Simulation summary

Boltzmann equation in r²SCAN+rVV10 gives zinc-blende indium monoarsenide an off-diagonal share of the lattice thermal conductivity at 300 K from r2SCAN Boltzmann transport of 0.84 %, a κ$_L$ anisotropy (max/min) at 300 K from the r²SCAN phonon BTE of 1.00, a lattice thermal conductivity along the least conductive direction at 300 K (BTE, r2SCAN) of 26.96 W/(m·K), a mean phonon Γ/ω at 300 K (r2SCAN BTE) of 0.96 % and a r²SCAN+rVV10 κ$_l$,avg at T = 300 K of 26.96 W/(m·K). In experiments on it, the thermal conductivity is 0.26 W/(cm K) (300 K). Boltzmann equation in r²SCAN gives ZnCo$_2$S$_4$ [Fd$\bar{3}$m, cubic] an off-diagonal share of the lattice thermal conductivity at 300 K from r2SCAN Boltzmann transport of 1.27 %, a κ$_L$ anisotropy (max/min) at 300 K from the r²SCAN phonon BTE of 1.00, a lattice thermal conductivity along the least conductive direction at 300 K (r2SCAN) of 27.5 W/(m·K), a mean phonon Γ/ω at 300 K (r2SCAN BTE) of 0.47 % and a mean κ$_{lat}$ at T = 300 K obtained by solving the phonon Boltzmann equation with r2SCAN force constants of 27.50 W/(m·K). Boltzmann equation in r²SCAN+rVV10 gives Sr$_5$MoN$_5$ [C2/m, monoclinic] an off-diagonal share of the lattice thermal conductivity at 300 K from r2SCAN Boltzmann transport of 11.75 %, a κ$_L$ anisotropy (max/min) at 300 K from the r²SCAN phonon BTE of 1.76, a lattice thermal conductivity along the least conductive direction at 300 K (BTE, r2SCAN) of 1.48 W/(m·K), a mean phonon Γ/ω at 300 K (r2SCAN BTE) of 3.33 % and a r²SCAN+rVV10 κ$_l$,avg at T = 300 K of 2.19 W/(m·K). Boltzmann equation in r²SCAN predicts that pyrite-type magnesium ditelluride has an off-diagonal share of the lattice thermal conductivity at 300 K from r2SCAN Boltzmann transport of 2.00 %, a κ$_L$ anisotropy (max/min) at 300 K from the r²SCAN phonon BTE of 1.00, a lattice thermal conductivity along the least conductive direction at 300 K (BTE, r2SCAN) of 4.01 W/(m·K), a mean phonon Γ/ω at 300 K (r2SCAN BTE) of 1.50 % and an avg. lattice thermal conductivity (LTC) at 300 K with the r2SCAN meta-GGA of 4 W/(m·K). Boltzmann equation in r²SCAN+rVV10 gives stannous sulfide [Pnma, orthorhombic] an off-diagonal share of the lattice thermal conductivity at 300 K from r2SCAN Boltzmann transport of 4.53 %, a κ$_L$ anisotropy (max/min) at 300 K from the r²SCAN phonon BTE of 2.92, a smallest principal value of the lattice thermal conductivity tensor at 300 K from r²SCAN with van der Waals interactions of 1.43 W/(m·K), a mean phonon Γ/ω (r2SCAN+vdW, 300 K) of 2.2 % and a mean κ$_{lat}$ at T = 300 K obtained by solving the phonon Boltzmann equation with r2SCAN force constants of 2.47 W/(m·K). Measurements on it find a thermal conductivity of 1.23 W/(m K) (polycrystal, 295 K, less the electrons' part, laser flash). Boltzmann equation in r²SCAN+rVV10 gives ZnInAsTe [R3m, rhombohedral] an off-diagonal share of the lattice thermal conductivity at 300 K from r2SCAN Boltzmann transport of 0.59 %, a κ$_L$ anisotropy (max/min) at 300 K from the r²SCAN phonon BTE of 1.24, a lattice thermal conductivity along the least conductive direction at 300 K (BTE, r2SCAN) of 10.56 W/(m·K), a mean phonon Γ/ω at 300 K (r2SCAN BTE) of 1.57 % and a r²SCAN+rVV10 κ$_l$,avg at T = 300 K of 12.28 W/(m·K). Boltzmann equation in r²SCAN predicts that ZnGa$_4$As$_4$S [R3m, rhombohedral] has an off-diagonal share of the lattice thermal conductivity at 300 K from r2SCAN Boltzmann transport of 1.00 %, a κ$_L$ anisotropy (max/min) at 300 K from the r²SCAN phonon BTE of 1.31, a lattice thermal conductivity along the least conductive direction at 300 K (r2SCAN) of 17.0 W/(m·K), a mean phonon Γ/ω at 300 K (r2SCAN BTE) of 1.00 % and a mean κ$_{lat}$ at T = 300 K obtained by solving the phonon Boltzmann equation with r2SCAN force constants of 20.48 W/(m·K). Boltzmann equation in r²SCAN+rVV10 gives CdZn$_2$Te$_3$ [Cc, monoclinic] an off-diagonal share of the lattice thermal conductivity at 300 K from r2SCAN Boltzmann transport of 2.03 %, a κ$_L$ anisotropy (max/min) at 300 K from the r²SCAN phonon BTE of 1.14, a lattice thermal conductivity along the least conductive direction at 300 K (BTE, r2SCAN) of 5.47 W/(m·K), a mean phonon Γ/ω (r2SCAN+vdW, 300 K) of 1.3 % and a mean κ$_{lat}$ at T = 300 K obtained by solving the phonon Boltzmann equation with r2SCAN force constants of 5.88 W/(m·K). Boltzmann equation in r²SCAN+rVV10 gives CdSbS$_2$Br [C2/m, monoclinic] an off-diagonal share of the lattice thermal conductivity at 300 K from r2SCAN Boltzmann transport of 22.31 %, a κ$_L$ anisotropy (max/min) at 300 K from the r²SCAN phonon BTE of 2.59, a lattice thermal conductivity along the least conductive direction at 300 K (BTE, r2SCAN) of 0.64 W/(m·K), a mean phonon Γ/ω at 300 K (r2SCAN BTE) of 6.20 % and a mean κ$_{lat}$ at T = 300 K obtained by solving the phonon Boltzmann equation with r2SCAN force constants of 1.03 W/(m·K). Boltzmann equation in r²SCAN+rVV10 predicts that CdAs2 [I4122] has an off-diagonal share of the lattice thermal conductivity at 300 K from r2SCAN Boltzmann transport of 3.00 %, a κ$_L$ anisotropy (max/min) at 300 K from the r²SCAN phonon BTE of 2.03, a lattice thermal conductivity along the least conductive direction at 300 K (BTE, r2SCAN) of 2.72 W/(m·K), a mean phonon Γ/ω at 300 K (r2SCAN BTE) of 1.80 % and a r²SCAN+rVV10 κ$_l$,avg at T = 300 K of 3.6 W/(m·K).